Compound & Symmetry & System & Method & Remark & Result & lab value \\
\hline
Ba$_5$Nb$_2$O$_9$(O$_2$) & C2/c, no. 15 & (111) surface & r²SCAN+rVV10 & - & surface energy per unit area 1.01 J m⁻² & - \\
GeSi7 & P-43m & holes & r²SCAN + SOC & The undoped crystal's own electrons and holes change the coefficient by 10 μV/K or more up to 10¹⁸ per cm³ at 600 K and up to 10¹⁹ at 900 K, and the second set's often at heavier doping and lower temperature too. Those values hang on the gap, and on giving electrons and holes the same relaxation time. r2SCAN usually makes a gap too narrow. HSE06 gives these bands a gap of 0.94 eV & 900 K Seebeck coefficient when doped to 1e+18 carriers per cubic centimeter 223 μV/K; 900 K Seebeck coefficient when doped to 1e+19 carriers per cubic centimeter 418 μV/K; 900 K Seebeck coefficient when doped to 1e+20 carriers per cubic centimeter 258 μV/K; 900 K Seebeck coefficient when doped to 1e+21 carriers per cubic centimeter 97 μV/K & - \\
calcium tin selenide (Ca$_3$SnSe$_4$) & P4/mmm, no. 123 & - & r²SCAN+rVV10 & - & electron band mass 0.14 m_e & - \\
Pb$_7$Se$_2$Te$_5$ & C2/m, no. 12 & - & DFT-PBEsol & - & Debye temperature Θ$_D$ from the average sound velocity 188.9 K & - \\
beta-K2SO4-type Cs$_2$SeO$_4$ & Pnma, no. 62 & - & DFT (r2SCAN) & - & Fröhlich coupling constant α for electrons 4.45; electron polaron stabilization energy 117 meV; polaronic electron mass 1.6 m_e; average LO phonon energy 25 meV & - \\
PdGeO4 & C2/m & - & r²SCAN+rVV10 & - & average QTAIM charge of Pd 1.50 e; average QTAIM charge of Ge 2.45 e; average QTAIM charge of O -0.99 e & - \\
Ni-Au compound Ni$_5$Au & Cmmm, no. 65 & - & DFT (r2SCAN) & - & formation energy per atom 0.08 eV atom⁻¹ & - \\
Ta-V-Co compound TaVCo & Amm2, no. 38 & - & DFT (r2SCAN) & - & volume per atom 13.8 Å³ per atom & - \\
niobium cobalt telluride (NbCo$_3$Te$_4$) & P$\bar{4}$3m, no. 215 & - & DFT-PBEsol & - & density ρ 7.437 g cm⁻³; mean nearest-neighbor separation 2.532 Å; length of lattice vector a 5.585 Å; average of the 6 shortest interatomic distances from the Co site 2.606 Å & - \\
BSb & F-43m & - & DFT (r2SCAN) & - & length of lattice vector a 5.250 Å & - \\
strontium silver germanide (SrAgGe) & Imm2, no. 44 & - & DFT (r2SCAN) & - & Fermi-level density of states 0.30 per eV per atom & - \\
BaGeRuO6 & P312 & - & DFT (r2SCAN) & - & effective hole mass parallel to the ab plane 4.3 m_e; m$_h$* (∥ c) 8.5 m_e & - \\
Li$_2$In$_2$SiSe$_6$ & Cc, no. 9 & at the r2SCAN+rVV10 geometry & G₀W₀@HSE06 & - & calculated band-gap energy 3.19 eV & band gap = 2.54 eV (powder) \\
Cs2KTiF6 & Immm & - & r²SCAN+U & - & calculated band-gap energy 1.98 eV & - \\
Sr-Mg-Pd compound SrMg$_4$Pd & Pmma, no. 51 & - & DFT (r2SCAN) & - & formation energy per atom -0.32 eV atom⁻¹ & - \\
lithium iron fluoride (Li$_2$FeF$_4$) & P2$_1$/c, no. 14 & - & hybrid DFT (HSE06) & - & calculated band-gap energy 4.32 eV & - \\
ordered Ge$_{0.5}$Si$_{0.5}$F$_3$ & Fmmm, no. 69 & - & r²SCAN+rVV10 & - & number of 4s electrons per germanium atom in filled states 1.9; band center ε_4s − E$_{VBM}$ of occupied Ge states -3.74 eV; number of 4p electrons per germanium atom in filled states 0.7; band center ε_4p − E$_{VBM}$ of occupied Ge states -4.64 eV; number of 3p electrons per silicon atom in filled states 0.6; band center ε_3p − E$_{VBM}$ of occupied Si states -5.62 eV & - \\
Ca-Ga-Al compound Ca$_3$GaAl & Cmcm, no. 63 & - & DFT (r2SCAN) & - & unscreened plasma frequency 4.53 eV; rms Fermi velocity ⟨v_F²⟩^(1/2) 7.08 ×10⁵ m/s; λ × ρ$_0$ 18.1 ×10⁻¹⁶ Ω m²; smallest intraband plasma frequency 4.43 eV; largest principal value of ω$_p$ 4.59 eV; resistivity × MFP along the best axis 17.9 ×10⁻¹⁶ Ω m² & - \\
Rh$_4$BiP$_3$S$_4$ & P1, no. 1 & P1-ordered, unlike-pair fraction 42% & DFT (r2SCAN) & - & direction-averaged hole mass m$_h$ (harmonic mean) 0.498 m_e; energy relative to the ordered R3 structure -8.453 meV atom⁻¹ & - \\
cubic ZnS(100) with a cubic CsCl(110) overlayer & - & - & r²SCAN+rVV10 & - & W$_{sep}$ 0.453 J m⁻²; shortest distance across the interface 2.31 Å; interface dipole potential step ΔV -1.43 eV & - \\
Ba$_8$Sr$_7$Bi$_8$ZnIn$_8$O$_{48}$ & P1, no. 1 & (1$\bar{1}$1) surface & DFT (r2SCAN) & may be polar & surface energy per unit area 1.04 J m⁻² & - \\
GeTa$_2$SbS$_4$ & P$\bar{3}$m1, no. 164 & - & r²SCAN, from the optical spectrum & - & plasma frequency of the conduction electrons 4.73 eV & - \\
In2CrNpO8 & Cmmm & - & DFT (r2SCAN) & - & formation energy per atom -2.26 eV atom⁻¹ & - \\
PbC$_{10}$N$_2$H$_8$Br$_2$ & C2/m, no. 12 & free carriers (electrons) & HSE06 + SOC & - & 300 K Seebeck coefficient when doped to 1e+18 carriers per cubic centimeter -614 μV/K; 300 K Seebeck coefficient when doped to 1e+19 carriers per cubic centimeter -416 μV/K; 300 K Seebeck coefficient when doped to 1e+20 carriers per cubic centimeter -222 μV/K; 300 K Seebeck coefficient when doped to 1e+21 carriers per cubic centimeter -53 μV/K & - \\